Formula  Symmetry  System  observed  Functional  Remark  Result
Cs3NbTe2S2  #42  -  -  r2SCAN with spin–orbit coupling  -  energy separation of the spin-split valence bands 16 meV; valence-band spin-splitting constant 0.09 eV Å; spin splitting Δ_CB 0.00 meV; spin-splitting coefficient α_CB 0.10 eV Å
NbNiGe  Pnma  -  -  r2SCAN meta-GGA  -  DOS at E_F 0.55 per eV per atom
TaAu3  #123  -  -  r2SCAN meta-GGA  -  ΔE_f -0.07 eV/atom
HoAu2  #139  -  -  B3LYP  -  ΔE_f -0.99 eV/atom
Mg4RhPt2  #166  -  -  r2SCAN meta-GGA  -  Rh 4d projected DOS at the Fermi level (states/eV per Rh atom) 0.49; Pt 5d projected DOS at the Fermi level (states/eV per Pt atom) 0.091
YAsTe  #62  -  -  G0W0 from r2SCAN  -  one-shot GW band gap 0.57 eV
CdGe2SeTe2  P3m1  -  -  DFT-LDA  -  lowest ω_opt(Γ) (< 0 if imaginary) 48.77 cm-1
C2I4O2Pt2  C2/c  -  -  r2SCAN+D3(BJ)  doubtful  conduction-band effective mass 2.34 m0
silver(001)/MoSi-terminated pentamolybdenum trisilicide (110) (W5Si3 type)  -  -  -  r2SCAN+rVV10  -  work of separation (WoS) 2.67 J/m2; W_adh (upper limit 2 × metal surface energy) 2.59 J/m2; Young contact angle θ_Y 0 °; interfacial distance 2.05 Å
Mo2Mn3Ni  #194  -  -  r2SCAN meta-GGA  -  avg. Bader vol. (Mo) 16.1 Å3; avg. Bader vol. (Mn) 11.5 Å3; avg. Bader vol. (Ni) 12.9 Å3
Zr6NS  #155  -  -  r2SCAN meta-GGA  -  computed bandgap energy 0.00 eV
PdIn3Sn  #12  -  -  r2SCAN meta-GGA  -  avg. Bader vol. (Pd) 21.4 Å3; avg. Bader vol. (In) 24.3 Å3; avg. Bader vol. (Sn) 27.4 Å3
orthorhombic LiInS2  -  -  band gap = 3.59 eV (298 K)  HSE06 hybrid DFT  -  computed bandgap energy 3.32 eV
Nb2GaAl3  R-3m  -  -  HSE03  -  computed bandgap energy 0.00 eV
TaV3CN  Cm  -  -  PET-OMat-S (machine-learned potential)  -  lowest ω_opt(Γ) (< 0 if imaginary) 161.4 cm-1
RbAlF4  #59  -  volume = 13.63 Å³/atom (diffraction)  r2SCAN meta-GGA  -  atomic volume 13.6 Å3/atom
C8H7NO4  #14  -  -  r2SCAN+rVV10  -  atomic volume 9.6 Å3/atom
Pt3Ni5  I-4m2  -  -  MACE-MPA-0 (machine-learned potential)  -  incompressibility 218 GPa
MnIn2SeS3  #1  -  -  HSE06 hybrid DFT  -  computed bandgap energy 2.39 eV
α-Na2S2  #189  300 K  -  r2SCAN meta-GGA  -  lattice thermal conductivity (κ_l) along [100] 1.9 W/mK; κ_lat (b axis) 1.9 W/mK; lattice thermal conductivity along [001] 1.9 W/mK
ThPa2O6  P-3m1  -  -  r2SCAN meta-GGA  -  mean Bader charge on thorium atoms 2.73 e; mean Bader charge on protactinium atoms 2.71 e; mean Bader charge on oxygen atoms -1.36 e
TaWMo2C4  P3m1  (11-20) surface, 7.3 Å film  -  vdW-DF-cx  doubtful: it includes the strain energy of another functional's geometry  surface formation energy 3.84 J/m2
Na3ScCr2O6  C2/m  -  -  r2SCAN+U  -  V_zz(Sc) 2.97 ×10²¹ V/m²; Sc-site field-gradient asymmetry parameter 0.06; magnitude of e²qQ/h at the Sc site 15.8 MHz; highest zero-field quadrupole resonance frequency of the Sc nuclei 3.38 MHz; V_zz(Cr) 0.37 ×10²¹ V/m²; Cr-site field-gradient asymmetry parameter 0.26
Ta4NbCN4  P3m1  -  -  DFT (PBEsol)  -  density of electronic states g(E) within roughly 0.2 eV on either side of the Fermi level 0.302 states/eV per atom; Hill shear modulus 234.8 GPa; E_Hill 574.2 GPa; c11 639.0 GPa; c12 205.9 GPa; c13 145.1 GPa
CdBeS2  #33  antisite S on the Cd sublattice (S_Cd)  -  r2SCAN with HSE06 band edges  -  E(+2/+1) - E_VBM 0.18 eV; E_CBM - E(+2/+1) 3.41 eV; E(+1/0) - E_VBM 0.97 eV; E_CBM - E(+1/0) 2.62 eV; E(0/-1) - E_VBM 1.92 eV; E_CBM - E(0/-1) 1.67 eV
HfNbO4  #14  -  -  r2SCAN meta-GGA  -  bandgap calculated with spin–orbit coupling (SOC) 0.00 eV
BaCrNiAs2  #119  neutral antisite Cr on the As sublattice (Cr_As), supercell of 25 atoms  -  PBEsol+DMFT  -  largest paramagnetic-state d-shell local moment at long times 4.605 μB; instantaneous d-shell moment (maximum over sites) 4.652 μB
Pd2VSe6  #12  -  -  r2SCAN+rVV10  -  occupation n_4d per Pd atom 8.7; Pd 4d-band center vs. E_F (occupied states) -3.97 eV; occupation n_3d per V atom 3.7; V 3d-band center vs. E_F (occupied states) -1.82 eV; occupation n_4p per Se atom 4.3; Se 4p-band center vs. E_F (occupied states) -3.13 eV
indium(101)/magnesium gallate (001) (spinel type)  -  -  -  r2SCAN+rVV10  this method failed a lab check: a work of adhesion's change between two substrates  work of separation (WoS) 0.49 J/m2; W_adh (upper limit 2 × metal surface energy) 0.49 J/m2; Young contact angle θ_Y 93 °
BaGa2Si2  Pnma  -  -  r2SCAN meta-GGA  -  unscreened intraband plasma energy 1.67 eV; smallest principal value of unscreened ħω_p 1.06 eV; lowest plasmon energy 12.48 eV; total solar absorptance of an opaque surface 51 %; visible light transmittance of a 10 nm film 14 %; width of the hyperbolic frequency range 0.00 eV
Mg3Hf2TiN6  #12  -  -  r2SCAN with spin–orbit coupling  The undoped crystal's own electrons and holes change the coefficient by 10 μV/K or more up to 10¹⁸ per cm³ at 900 K, and the second set's often at heavier doping and lower temperature too. Those values hang on the gap, and on giving electrons and holes the same relaxation time. r2SCAN usually makes a gap too narrow. HSE06 gives these bands a gap of 1.73 eV  electrical conductivity per relaxation time σ/τ of the undoped material in its most conductive direction at 600 K 0.00027 ×10¹⁸ per Ω m s; electrical conductivity per relaxation time σ/τ of the undoped material in its most conductive direction at 900 K 0.019 ×10¹⁸ per Ω m s; undoped electrical conductivity over relaxation time along the second principal axis at 600 K 0.00022 ×10¹⁸ per Ω m s; undoped electrical conductivity over relaxation time along the second principal axis at 900 K 0.015 ×10¹⁸ per Ω m s; undoped σ/τ along the least conducting axis at 600 K 0.00015 ×10¹⁸ per Ω m s; undoped σ/τ along the least conducting axis at 900 K 0.011 ×10¹⁸ per Ω m s
C3H5N3O8  #36  pressurized to 8 GPa  -  HSE06+D3(BJ)  -  computed smallest direct gap 5.455 eV